Computed values

1. 10H-ZnS (space group #186), +1.5% biaxial strain in the (11-20) plane: Stillinger-Weber (force field) volume 20 Å3/atom [measured: unstrained ZnS (10-layer polytype, P63mc): volume 19.76 Å³/atom (diffraction)]